First-principles data

Crystal  Symmetry  Case  Method  Remark  Result  experiment
C3H12GaN  R3m  -  rVV10  -  average volume per atom 9.2 Å³/atom  volume 9.78 Å³/atom (150 K, diffraction)
Sc5Co4Ga  P4/mmm  (101) surface, 9.2 Å film  hybrid DFT (HSE06)  -  net magnetic moment μ 0.22 μ_B/atom  -
Ca2HgPb  Fm-3m  -  hybrid DFT (HSE06)  -  average volume per atom 29.0 Å³/atom  -
HfPd5Cu2  C2/m  neutral Cu vacancy, 32-atom cell  r²SCAN+SOC  -  density of states N(E) averaged over approximately E_F ± 0.4 eV 0.262 states/eV per atom  -
YFe2Al2  I4/mmm  spins alternating (110) planes  DFT (PBEsol)  -  net magnetic moment μ 0.00 μ_B/atom  -
WRh3  P6_3/mmc  at 600 K  DFT (r2SCAN)  -  cutoff frequency for 50% of the phonon heat transport 113 cm⁻¹; cutoff frequency for 90% of the phonon heat transport 195 cm⁻¹  -
AgCo2S4  Fd-3m  -  DFT (r2SCAN)  -  incompressibility 111 GPa  -
Pb2(CO3)(S2O3)  Pnma  -  r²SCAN shifted to the HSE06 gap + spin-orbit coupling  -  n_a(589 nm) 2.09; refractive index n along [010] at λ = 589 nm 2.27; c-axis refractive index at 589 nm 2.23  -
MgScB4  Pmma  2 + 2 superlattice  r²SCAN+D3(BJ)  -  average volume per atom 9.7 Å³/atom  -
scheelite-type EuMoO4  -  -  DFT (r2SCAN)  -  u_rms,∥c(Eu, 298 K) 0.079 Å; rms displacement of Eu perpendicular to c at 298 K 0.081 Å; u_rms,∥c(Mo, 298 K) 0.085 Å; rms displacement of Mo perpendicular to c at 298 K 0.071 Å; u_rms,∥c(O, 298 K) 0.100 Å; rms displacement of O perpendicular to c at 298 K 0.100 Å  -
Ca3PdAl3  C2/m  -  DFT (r2SCAN)  -  absorption cross section per particle volume (C_abs/V) for a small sphere immersed in water, 400 to 700 nm 33 μm²/μm³; absorption cross section per particle volume (C_abs/V) for a small sphere immersed in water, 700 to 1350 nm 4.3 μm²/μm³  -
ZrNb4S8  P63/mmc  -  DFT (r2SCAN)  -  interband part of Im ε(ω) at a photon energy of 0.5 eV 1.9; interband part of Im ε(ω) at a photon energy of 0.75 eV 4.3; interband part of Im ε(ω) at a photon energy of 1 eV 7.1; interband part of Im ε(ω) at a photon energy of 1.25 eV 7.5; interband part of Im ε(ω) at a photon energy of 1.5 eV 13; interband part of Im ε(ω) at a photon energy of 2 eV 8.9  -
Zr2Pt2S6TeSe  P1  -  r²SCAN+D3(BJ)  -  average volume per atom 21.8 Å³/atom  -
Mn2ZrGe4O12  P4/nbm  -  r²SCAN+U  -  u_rms,∥c(Mn, 298 K) 0.085 Å; rms displacement of Mn perpendicular to c at 298 K 0.094 Å; u_rms,∥c(Zr, 298 K) 0.061 Å; rms displacement of Zr perpendicular to c at 298 K 0.058 Å; u_rms,∥c(Ge, 298 K) 0.063 Å; rms displacement of Ge perpendicular to c at 298 K 0.065 Å  -
WMoGe4  P4/mmm  (110) surface, 11.7 Å film  DFT (PBEsol)  -  E_vac − E_F 4.41 eV  -
NaI  Fm-3m  -  r²SCAN+rVV10 shifted to the HSE06 gap  -  long-wavelength refractive index 1.85; electronic contribution to the dielectric constant 3.42; refractive index n (λ = 589 nm) 1.90; Abbe value 25; direct absorption edge (α = 1 μm⁻¹) 4.80 eV; computed blueshift of the absorption onset from the bandgap 0.01 eV  refractive index 1.775 (NaCl type, at 589 nm, 291 K), electronic permittivity 2.91 (NaCl structure, square of refractive index)
AuInTe2  I-42m  -  r²SCAN + spin-orbit coupling  -  undoped electrical conductivity over relaxation time along the a axis at 900 K 0.0027 ×10¹⁸ per Ω m s; ratio of c-axis electrical conductivity to relaxation time at 900 K without doping 0.0021 ×10¹⁸ per Ω m s  -
WC-type MoN  P-6m2  -  DFT (r2SCAN)  -  density of states N(E) averaged over approximately E_F ± 0.2 eV 0.535 states/eV per atom; avg. Fermi velocity v_F 6.437 10⁵ m/s; arithmetic mean of the Voigt and Reuss shear moduli 180.8 GPa; aggregate Young's modulus Y (VRH) 466.3 GPa; second-order elastic constant C11 637.4 GPa; second-order elastic constant C12 182.7 GPa  MoN (P63mc): shear modulus 190 GPa (ultrasonic sound velocities)
K3Na2RhF9  C2/m  -  DFT (r2SCAN)  -  closest Rh–F contact distance 1.90 Å; closest Na–F contact distance 2.15 Å; closest K–F contact distance 2.59 Å  -
Hg2GeO4  Fddd  mercury vacancy  hybrid DFT (HSE06)  further charges may be stable  (+/0) thermodynamic transition level above the valence band edge 0.78 eV; (+/0) thermodynamic transition level below the conduction band edge 1.51 eV; (0/2-) thermodynamic transition level above the valence band edge 1.11 eV; (0/2-) thermodynamic transition level below the conduction band edge 1.18 eV  -
ZrCu3Zn9  C2/m  -  DFT (r2SCAN)  -  elastic stiffness constant C11 184 GPa; elastic stiffness constant C12 80.5 GPa; elastic stiffness constant C13 84.5 GPa; elastic stiffness constant C22 196 GPa; elastic stiffness constant C23 89.9 GPa; elastic stiffness constant C33 189 GPa  -
LiTlHPO3  C2  thallium vacancy, in equilibrium with the phases into which the crystal would decompose  r²SCAN+rVV10 with HSE06 band edges  further charges may be stable  defect formation energy at mid-gap 0.96 eV  -
SrAgCl4  Pmmn  -  r²SCAN+rVV10  -  absorption cross section per particle volume (C_abs/V) for a small sphere immersed in water, 400 to 700 nm 12 μm²/μm³; absorption cross section per particle volume (C_abs/V) for a small sphere immersed in water, 700 to 1350 nm 17 μm²/μm³  -
Tb3CuSiSe7  P6_3  silicon vacancy, in the growth that favours it most  r²SCAN with HSE06 band edges  further charges may be stable  formation energy in the 0 charge state with the Fermi level at the valence band maximum 2.35 eV; formation energy in the -2 charge state with the Fermi level at the valence band maximum 4.32 eV; formation energy in the -3 charge state with the Fermi level at the valence band maximum 5.85 eV; formation energy in the -4 charge state with the Fermi level at the valence band maximum 7.21 eV  -